1. spinel Lu2CdSe4: r2SCAN+rVV10 shear modulus 20.3 GPa, Young's modulus 55.1 GPa, Poisson ratio 0.35, density 6.80 g/cm³, hydrostatic bulk modulus 63.3 GPa, universal anisotropy index 0.91; vs experimental value: density = 6.76 g/cm³ (spinel, X-ray density)
2. Al5C3N (No. 186): GW (G₀W₀@r2SCAN) calculated least direct gap 2.78 eV, quasiparticle weight at valence top 0.78, quasiparticle weight at conduction bottom 0.81
3. honeycomb layered Na3SbCo2O6 (010), thickness t = 9.1 Å: BLYP (remark: doubtful: it includes the strain energy of another functional's geometry) surface energy 0.54 J/m2
4. Ti2TaRh (No. 123): PBEsol density of states within about 0.2 eV of the Fermi level 0.942 states/eV per atom, mean Fermi velocity 3.434 10⁵ m/s, shear modulus (Hill average) 53.74 GPa, Young's modulus (Hill average) 146.7 GPa, elastic constant C11 227.3 GPa, elastic constant C12 199.0 GPa
5. Ti3SiO8 (No. 6): GW (G₀W₀@PBEsol) calculated widest gap near the Fermi level 4.971 eV, calculated gap between filled and empty levels 4.971 eV
6. CoSnF6·6H2O (No. 2): r2SCAN+U+rVV10 site moments (Co) 2.65 μB
7. BaSr3Mg2As3P (Cm): PBEsol volume 28.5 Å³/atom
8. Pb2(IO3)(PO4) (P21/c): r2SCAN volume 15.1 Å³/atom; vs experimental value: volume = 15.01 Å³/atom (293 K, diffraction)